{"formula": "Ag2MgSiS4", "sg": "I-42m", "xc": "a hybrid's calculation of manganese's light (HSE06 ΔSCF on r2SCAN+U's structure, scaled to measurement)", "luminescence energy of divalent manganese [eV]": 1.938}
{"formula": "KCaI3", "sg": "Cmcm", "xc": "a hybrid's calculation of manganese's light (HSE06 ΔSCF on r2SCAN+U's structure, scaled to measurement)", "luminescence energy of divalent manganese [eV]": 2.113}